First-principles data

RbKBaSnI6 (R3)
functional: MACE-MPA-0 (machine-learned potential)
G_Hill: 4.34 GPa
Young's modulus E in the Hill approximation: 11.85 GPa
second-order elastic constant C11: 21.49 GPa
second-order elastic constant C12: 12.28 GPa
second-order elastic constant C13: 12.47 GPa
second-order elastic constant C33: 16.13 GPa

HgMn3Se3Te (P3m1, no. 156)
functional: GGA-PBEsol
remark: not the ground state
G_Hill: 11.84 GPa
Young's modulus E in the Hill approximation: 32.77 GPa
second-order elastic constant C11: 64.29 GPa
second-order elastic constant C12: 41.06 GPa
second-order elastic constant C13: 37.26 GPa
second-order elastic constant C33: 62.02 GPa

BeCd2ZnS4 (R3m, no. 160)
functional: PET-OMAD-S+D3(BJ) (machine-learned potential)
G_Hill: 23.41 GPa
Young's modulus E in the Hill approximation: 63.40 GPa
second-order elastic constant C11: 99.24 GPa
second-order elastic constant C12: 51.02 GPa
second-order elastic constant C13: 52.59 GPa
second-order elastic constant C33: 153.8 GPa

Sr2ScRuO6 (Fm-3m, no. 225)
functional: MACE-MPA-0 (machine-learned potential)
remark: not the ground state
G_Hill: 75.91 GPa
Young's modulus E in the Hill approximation: 194.8 GPa
second-order elastic constant C11: 277.9 GPa
second-order elastic constant C12: 85.30 GPa
second-order elastic constant C44: 64.69 GPa
polycrystalline Poisson's ratio ν (Hill average): 0.283

MgPbPAs (I212121)
functional: PET-MAD-S 1.6 (machine-learned potential)
G_Hill: 21.11 GPa
Young's modulus E in the Hill approximation: 55.62 GPa
polycrystalline Poisson's ratio ν (Hill average): 0.317
longitudinal sound velocity v_l (polycrystalline): 3.962 km/s
isotropic aggregate V_S: 2.050 km/s
θ_D from elastic constants: 225.3 K

Mn3Fe5Co (Imm2, no. 44)
functional: MEAM (force field)
G_Hill: 69.29 GPa
Young's modulus E in the Hill approximation: 181.8 GPa
maximum zone-centre vibrational frequency of the computational cell: 271.8 cm⁻¹
polycrystalline Poisson's ratio ν (Hill average): 0.312
longitudinal sound velocity v_l (polycrystalline): 5.684 km/s
isotropic aggregate V_S: 2.970 km/s

InGa4P5 (Imm2)
functional: PET-OMat-S (machine-learned potential)
G_Hill: 43.48 GPa
Young's modulus E in the Hill approximation: 108.5 GPa
polycrystalline Poisson's ratio ν (Hill average): 0.247
Vickers hardness (empirical model): 6.565 GPa
longitudinal sound velocity v_l (polycrystalline): 5.577 km/s
isotropic aggregate V_S: 3.232 km/s

RbHgNO3Cl2 (P6_3/mmc, no. 194)
functional: SevenNet-l3i5 (machine-learned potential)
G_Hill: 4.41 GPa
Young's modulus E in the Hill approximation: 12.01 GPa
second-order elastic constant C11: 24.00 GPa
second-order elastic constant C12: 14.20 GPa
second-order elastic constant C13: 9.67 GPa
second-order elastic constant C33: 18.46 GPa

CaZrTeO6 (P312, no. 149)
functional: PET-MAD-S 1.6 (machine-learned potential)
G_Hill: 49.90 GPa
Young's modulus E in the Hill approximation: 128.6 GPa
second-order elastic constant C11: 242.3 GPa
second-order elastic constant C12: 119.1 GPa
second-order elastic constant C13: 51.39 GPa
second-order elastic constant C33: 102.6 GPa

B3 MgSe, at a pressure of 1.5 GPa
functional: r²SCAN
G_Hill: 17.55 GPa
Young's modulus E in the Hill approximation: 47.69 GPa
second-order elastic constant C11: 68.69 GPa
second-order elastic constant C12: 50.15 GPa
second-order elastic constant C44: 26.86 GPa

La6FeCoC8 (P-1, no. 2)
functional: PET-OMat-S (machine-learned potential)
G_Hill: 26.63 GPa
Young's modulus E in the Hill approximation: 72.66 GPa
polycrystalline Poisson's ratio ν (Hill average): 0.364
longitudinal sound velocity v_l (polycrystalline): 4.446 km/s
isotropic aggregate V_S: 2.054 km/s
θ_D from elastic constants: 267.0 K

fergusonite YTaO4 (C2/c, no. 15)
functional: PET-OMAD-S (machine-learned potential)
G_Hill: 76.53 GPa
Young's modulus E in the Hill approximation: 197.9 GPa
polycrystalline Poisson's ratio ν (Hill average): 0.293
longitudinal sound velocity v_l (polycrystalline): 5.845 km/s
isotropic aggregate V_S: 3.163 km/s
θ_D from elastic constants: 458.0 K
observed: YTaO4 (P2/c): Young's modulus = 182 GPa (film, nanoindentation)